DFT results

CsMnCrF6 (P4122) by r2SCAN+U => volume per atom 16.4 Å³/atom
MnVO(AsO4) (C2/c) by DFT-r2SCAN => volume per atom 12.1 Å³/atom
antifluorite Na2Se (Fm-3m) by DFT-PBEsol => volume per atom 26.0 Å³/atom; vs expt.: volume 26.31 Å³/atom (diffraction)
zinc blende TiC by DFT-r2SCAN => volume per atom 13.2 Å³/atom; vs expt.: TiC (Fm-3m): volume 10.13 Å³/atom (diffraction)
TiSiGe2 (P-4m2), 1 + 1 superlattice by DFT-PBE => volume per atom 23.7 Å³/atom
WOSCl2 (Imm2) by r2SCAN+rVV10 => volume per atom 23.5 Å³/atom
TaAl (P4/mmm) by DFT-r2SCAN => volume per atom 16.6 Å³/atom
Hf3P2 (P-3m1) by DFT-r2SCAN => volume per atom 19.2 Å³/atom; vs expt.: Hf3P2 (Pnma): volume 17.84 Å³/atom (293 K, diffraction)
Re3BC (Cmcm) by DFT-r2SCAN => volume per atom 11.1 Å³/atom
HoRhCuSi2 (I-4m2) by DFT-r2SCAN => volume per atom 15.8 Å³/atom
TeICl (P21/m) by r2SCAN+D4 => volume per atom 33.2 Å³/atom
FePS3 (C2/m) by r2SCAN+rVV10 => volume per atom 19.4 Å³/atom; vs expt.: volume 19.57 Å³/atom (diffraction)
LiPtSn (F-43m) by DFT-r2SCAN => volume per atom 19.5 Å³/atom
Br5Cl (C2) by r2SCAN+D4 => volume per atom 32.2 Å³/atom
KPrSiSe4 (P2_1) by DFT-r2SCAN => volume per atom 29.5 Å³/atom
BaSn(BO3)2 (R-3) by r2SCAN+rVV10 => volume per atom 12.8 Å³/atom
rock salt KBr by DFT-PBE => volume per atom 37.7 Å³/atom; vs expt.: volume 35.94 Å³/atom (diffraction)
ordered Ba0.5Ca0.5Hg2P2 (I-4m2) by DFT-r2SCAN => volume per atom 28.2 Å³/atom
IrPtSi2 (P4/mmm) by PET-OMat-S (machine-learned potential) => volume per atom 14.0 Å³/atom
B1 BaS, (111) plane strained biaxially by -0.75% by PET-OMat-S+D3(BJ) (machine-learned potential) => volume per atom 32.3 Å³/atom; vs expt.: unstrained BaS (Fm-3m): volume 32.58 Å³/atom (diffraction)
K2Pb2O3 (R32) by DFT-r2SCAN => volume per atom 22.6 Å³/atom; vs expt.: K2Pb2O3 (I213): volume 21.31 Å³/atom (diffraction)
Na2CaSiO4 (P21/m) by DFT-r2SCAN => volume per atom 12.4 Å³/atom; vs expt.: Na2CaSiO4 (P213): volume 13.08 Å³/atom (diffraction)
Cu3Sn (Pnma) by DFT-r2SCAN => volume per atom 14.6 Å³/atom; vs expt.: Cu3Sn (Cmcm): volume 14.29 Å³/atom (293 K, diffraction)
CsNaCuSe3 (P-62m) by DFT-r2SCAN => volume per atom 32.7 Å³/atom
RbGaGe2O6 (C2221) by DFT-r2SCAN => volume per atom 17.1 Å³/atom
ordered Mg0.5Zn0.5O (R-3m), +1.6% uniaxial strain parallel to [1-100] by rigid-ion Morse (force field) => volume per atom 9.4 Å³/atom
metacinnabar (HgS) by DFT-r2SCAN => volume per atom 26.2 Å³/atom; vs expt.: volume 25.05 Å³/atom (diffraction)
antifluorite Li2Te by DFT-HSE06 => volume per atom 22.7 Å³/atom; vs expt.: volume 22.93 Å³/atom (diffraction)
ScTiMoN (R3m) by DFT-r2SCAN => volume per atom 14.1 Å³/atom
sodium jarosite (NaFe3(SO4)2(OH)6) by DFT-r2SCAN => volume per atom 9.8 Å³/atom; vs expt.: volume 9.81 Å³/atom (220 K, diffraction)
vanthoffite Na6Mg(SO4)4 by r2SCAN+rVV10 => volume per atom 12.0 Å³/atom; vs expt.: volume 12.57 Å³/atom (diffraction)
NaTiNi2F10 (Fdd2) by PBE+U => volume per atom 13.7 Å³/atom